DFT results

r2SCAN+U gives lithiophilite (LiMnPO4) a net moment of 0.00 μB/atom.
r²SCAN predicts that monoclinic BaEr2Si3O10 (space group P21/m, monoclinic) has an electron density of states mass of 0.46 m_e, an effective density of conduction states at 300 K of 7.9e+18 per cm³, a distance to the next conduction band of 0.52 eV, a hole mass of 7.4 m_e, a hole density of states mass of 8.1 m_e and an effective density of valence states at 300 K of 5.7e+20 per cm³.
optB88-vdW gives a sheet of TaWS3Te (space group Cm) (1 layer) a density of states within about 0.2 eV of the Fermi level of 0.550 states/eV per atom.
In the lab, PtSi (Pnma) shows a plasma energy of 3.69 eV (film, IR ellipsometry). r²SCAN gives PtSi (space group Cmcm) a superconducting gap of 0.078 meV, a London penetration depth of 56 nm, a coherence length of 1200 nm, a Sommerfeld coefficient with phonon enhancement of 1.7 mJ/(K² mol of formula units), a states of both spins at Fermi level of 0.25 per eV per atom and a plasma energy of 4.3 eV.
r²SCAN predicts that rhombohedral SrNi2Cu (space group R3m, rhombohedral) has an interband ε2 (3 eV) of 8.3 and an interband ε2 (5 eV) of 3.7.
r²SCAN gives Heusler Ru2TiSn (space group Fm-3m, cubic) (calculated at 300 K) a median free path (heat carriers) of 32 nm, a median speed (heat carriers) of 2.6 km/s and a median lifetime (heat carriers) of 13 ps.
r2SCAN+rVV10 gives NbTcSe4 (space group Cm) a volume of 21.2 Å³/atom.
r2SCAN+U predicts that tetragonal Rb2TlNi2F7 (space group I4/mmm, tetragonal) has a sizes of spin moments (with spin-orbit coupling, Ni) of 1.74 μB.
vdW-DF-cx gives rhombohedral Sc2InAlN4 (space group R3m, rhombohedral) a mean electron mass of 0.43 m_e.
r²SCAN gives tetragonal Y2ZrN3 (space group I4/mmm, tetragonal) an interband ε2 (3 eV) of 2.8 and an interband ε2 (5 eV) of 4.9.
r²SCAN predicts that tetragonal La3Fe2Si2N3 (space group I4/mmm, tetragonal) has a permittivity at 633 nm (ε1) of 7.0 and a permittivity at 633 nm (ε2) of 8.5.
r2SCAN shifted to the HSE06 gap gives orthorhombic Ba4B2ON4 (space group Cmce, orthorhombic) an onset of direct absorption at 1 per μm of 4.27 eV, a calculated onset above band gap of 0.27 eV, an onset of direct absorption at 10 per μm of 4.56 eV, a direct absorption at 589 nm of 0.00 per μm and an efficiency of an ideal solar cell 0.5 μm thick by direct absorption of 0.0 %.
r²SCAN predicts that hexagonal Y3RhAl3Sn2 (space group P-62m, hexagonal) has a mean Bader charge (Y) of 1.58 e, a mean Bader charge (Rh) of -3.15 e, a mean Bader charge (Al) of 0.84 e and a mean Bader charge (Sn) of -2.05 e.
In the lab, unstrained NiTiO3 (R-3) shows a saturation moment per atom of 0.446 μB (in a saturating field, 1.5 K, pulsed-field magnetisation). PBEsol+U gives ilmenite NiTiO3 (space group R-3, rhombohedral) (-1.5% [0001] uniaxial strain, lateral dimensions fixed) (remark: not the ground state) a net moment of 0.40 μB/atom.
GGA-PBEsol gives hexagonal NbWRuC (space group P-6m2, hexagonal) (remark: without LO-TO splitting) a top optical phonon of 685 cm-1.
HSE06 predicts that C on the N site adjacent to Hf on the Si site in β-Si3N4 has a net spin moment (charge +1) of 0 μB, a net spin moment (charge 0) of 1 μB and a net spin moment (charge -1) of 0 μB.
r²SCAN predicts that orthorhombic La3NiAl4 (space group Pmmn, orthorhombic) has an electrons per atom (filled shells, La 5d) of 2.2, a band centre from the Fermi level (filled shells, La 5d) of -1.91 eV, an electrons per atom (filled shells, La 4f) of 0.2, a band centre from the Fermi level (filled shells, La 4f) of -1.34 eV, an electrons per atom (filled shells, Ni 3d) of 8.8 and a band centre from the Fermi level (filled shells, Ni 3d) of -2.16 eV.
r²SCAN gives cubic SrPtGa (space group P213, cubic) a net moment of 0.00 μB/atom.
r²SCAN predicts that hexagonal ZrNiAs (space group P63/mmc, hexagonal) has a volume of 16.0 Å³/atom.
r²SCAN gives monoclinic HgPdP2O7 (space group C2/c, monoclinic) a highest phonon frequency of 1184 cm-1, a mean phonon frequency of 469 cm-1, a Debye temperature of the mean phonon frequency of 900 K, a widest phonon gap of 133 cm-1, a zero point energy of 87.3 meV/atom and an isochoric specific heat at 298 K of 0.379 J/(g K).
r²SCAN gives LaAuAl4 (space group Cmcm) a resistivity times mean free path along worst axis of 27.1 ×10⁻¹⁶ Ω m².
GGA-PBEsol gives rhombohedral PdAgC2 (space group R-3m, rhombohedral) an elastic Debye temperature of 290.0 K.
r²SCAN gives a (10-1) slab of monoclinic FeRuO4 (space group P21/c, monoclinic) (terminated by 2 O, with FeRu beneath) a surface energy of 1.29 J/m2.
r²SCAN gives ScIn(PO4)2 (space group I-4m2) an electrons per atom (filled shells, P 3p) of 1.0, a band centre from the valence band top (filled shells, P 3p) of -5.09 eV, an electrons per atom (filled shells, O 2p) of 5.0 and a band centre from the valence band top (filled shells, O 2p) of -2.75 eV.